Computed values

Calculations on BiSeI [Pnma] (on the r2SCAN+rVV10 structure) with G0W0@r2SCAN yield a computed smallest direct band-gap energy E_g,dir of 2.35 eV. As measured, BiSeI (Pnma) has a smallest direct gap of 1.39 eV (film, room-temperature photoluminescence peak).
With HSE06, we obtain for C5H8O5Zn [P2_1/c] a computed smallest direct band-gap energy E_g,dir of 6.16 eV and a computed energy gap including spin-orbit interaction of 6.11 eV.